Computed values

PBEsol run on tetragonal Ag1 Al3 [P4/mmm] finished: min. optical phonon freq. at Γ (imag. as negative) = 76.78 cm-1, linear CTE α_avg (300 K) = 18.98 ppm/K, CTE perpendicular to c at 300 K = 19.81 ppm/K, c-axis coefficient of thermal expansion (CTE) at 300 K = 17.33 ppm/K, thermodynamic Grüneisen parameter γth at 300 K = 2.207, heat capacity Cp at 300 K = 97.40 J/(mol K)
PBEsol run on half-Heusler TiCoSb finished: min. optical phonon freq. at Γ (imag. as negative) = 238.3 cm-1, linear CTE α_avg (300 K) = 7.690 ppm/K, thermodynamic Grüneisen parameter γth at 300 K = 1.574, heat capacity Cp at 300 K = 68.97 J/(mol K), entropy at 298.15 K = 81.84 J/(mol K)
PBEsol run on trigonal B1 In1 N1 P1 [P3m1] finished: min. optical phonon freq. at Γ (imag. as negative) = 128.0 cm-1, linear CTE α_avg (300 K) = 4.355 ppm/K, CTE perpendicular to c at 300 K = 5.154 ppm/K, c-axis coefficient of thermal expansion (CTE) at 300 K = 2.757 ppm/K, thermodynamic Grüneisen parameter γth at 300 K = 0.822, heat capacity Cp at 300 K = 70.84 J/(mol K)
PBEsol run on GaAlN2 [P-4m2] finished: min. optical phonon freq. at Γ (imag. as negative) = 161.0 cm-1, linear CTE α_avg (300 K) = 3.486 ppm/K, thermodynamic Grüneisen parameter γth at 300 K = 0.812, heat capacity Cp at 300 K = 66.28 J/(mol K), entropy at 298.15 K = 53.40 J/(mol K)
PET-OMAD-S (machine-learned potential) run on α-Ga2O3 [R-3c], at 12 GPa finished: min. optical phonon freq. at Γ (imag. as negative) = 162.0 cm-1, linear CTE α_avg (300 K) = 6.174 ppm/K, thermodynamic Grüneisen parameter γth at 300 K = 1.499, heat capacity Cp at 300 K = 91.45 J/(mol K), entropy at 298.15 K = 78.20 J/(mol K) [measured: Ga2O3 (C2/m) at ambient pressure: heat capacity = 92.15 J/(mol K) (298.15 K); Ga2O3 (α (corundum), R-3c) at ambient pressure: linear thermal expansion coefficient = 11 10⁻⁶/K (powder, along c); Ga2O3 (β, monoclinic, C2/m) at ambient pressure: standard entropy = 85 J/(mol K)]
PBEsol run on AlB2-type YB2, at 4 GPa finished: min. optical phonon freq. at Γ (imag. as negative) = 365.9 cm-1, linear CTE α_avg (300 K) = 5.139 ppm/K, CTE perpendicular to c at 300 K = 4.308 ppm/K, c-axis coefficient of thermal expansion (CTE) at 300 K = 6.801 ppm/K, thermodynamic Grüneisen parameter γth at 300 K = 1.133, heat capacity Cp at 300 K = 53.82 J/(mol K) [measured: YB2 (AlB2 type, P6/mmm) at ambient pressure: linear thermal expansion coefficient = 8.5 10⁻⁶/K (along c, 293 to 873 K); YB2 (P6/mmm) at ambient pressure: linear thermal expansion coefficient = 9.4 10⁻⁶/K (in the basal plane, 300 to 900 K), linear thermal expansion coefficient = 8.5 10⁻⁶/K (along c, 300 to 900 K)]
PET-OMAD-S (machine-learned potential) run on Heusler LuPd2In [Fm-3m] finished: min. optical phonon freq. at Γ (imag. as negative) = 81.74 cm-1, linear CTE α_avg (300 K) = 16.60 ppm/K, thermodynamic Grüneisen parameter γth at 300 K = 2.558, heat capacity Cp at 300 K = 101.44 J/(mol K), entropy at 298.15 K = 181.04 J/(mol K)
PET-OMAD-S (machine-learned potential) run on PbSb2O6 [P-31m] finished: min. optical phonon freq. at Γ (imag. as negative) = 73.46 cm-1, linear CTE α_avg (300 K) = 6.891 ppm/K, thermodynamic Grüneisen parameter γth at 300 K = 0.816, heat capacity Cp at 300 K = 174.96 J/(mol K), entropy at 298.15 K = 204.30 J/(mol K)
PBEsol run on trigonal ordered In0.5Al0.5P [P3m1] finished: min. optical phonon freq. at Γ (imag. as negative) = 71.81 cm-1, linear CTE α_avg (300 K) = 3.350 ppm/K, CTE perpendicular to c at 300 K = 3.358 ppm/K, c-axis coefficient of thermal expansion (CTE) at 300 K = 3.335 ppm/K, thermodynamic Grüneisen parameter γth at 300 K = 0.480, heat capacity Cp at 300 K = 43.52 J/(mol K)
PET-OMAD-S (machine-learned potential) run on geikielite (MgTiO3) [R-3] finished: min. optical phonon freq. at Γ (imag. as negative) = 214.1 cm-1, linear CTE α_avg (300 K) = 8.728 ppm/K, thermodynamic Grüneisen parameter γth at 300 K = 1.438, heat capacity Cp at 300 K = 93.70 J/(mol K), entropy at 298.15 K = 76.45 J/(mol K) [measured: linear thermal expansion coefficient = 9.2 10⁻⁶/K (313 to 673 K, commercial dielectric ceramic grade), heat capacity = 91.9 J/(mol K) (geikielite, 298.15 K), standard entropy = 74.6 J/(mol K) (geikelite, 298.15 K)]
PET-OMAD-S (machine-learned potential) run on cubic V1 Zn3 [Pm-3m], at 4 GPa finished: min. optical phonon freq. at Γ (imag. as negative) = 167.6 cm-1, linear CTE α_avg (300 K) = 11.24 ppm/K, thermodynamic Grüneisen parameter γth at 300 K = 1.606, heat capacity Cp at 300 K = 94.28 J/(mol K), entropy at 298.15 K = 118.88 J/(mol K)
PBEsol run on Heusler MgNi2In finished: min. optical phonon freq. at Γ (imag. as negative) = 139.2 cm-1, linear CTE α_avg (300 K) = 14.59 ppm/K, thermodynamic Grüneisen parameter γth at 300 K = 1.922, heat capacity Cp at 300 K = 97.28 J/(mol K), entropy at 298.15 K = 132.08 J/(mol K)